Simulation summary

Bi2GeO5 [Pnma, No. 62] | r²SCAN+rVV10 | average volume per atom 13.9 Å³/atom; vs measured: volume = 13.78 Å³/atom (diffraction)
SnNbSe4 [P63/mmc, No. 194] | r²SCAN+rVV10 (remark: the magnetic order is undecided) | largest atomic magnetic moment 0.45 μ_B | volume magnetization μ0M 0.04 T | Fermi-level spin polarization magnitude 5 % | energy gain of the FM state over the most stable alternative spin configuration 0.0 meV per magnetic atom
La4IrZn3 [P4/mmm, No. 123] | r²SCAN | n(Zn 3d) per atom summed over filled states 9.9 | occupied Zn 3d band center relative to the Fermi level -7.18 eV
In2CuO4 [P4/ncc] | r²SCAN+D3(BJ)-ATM (remark: not the ground state; doubtful: it includes the strain energy of another functional's geometry) | formation energy -1.49 eV per atom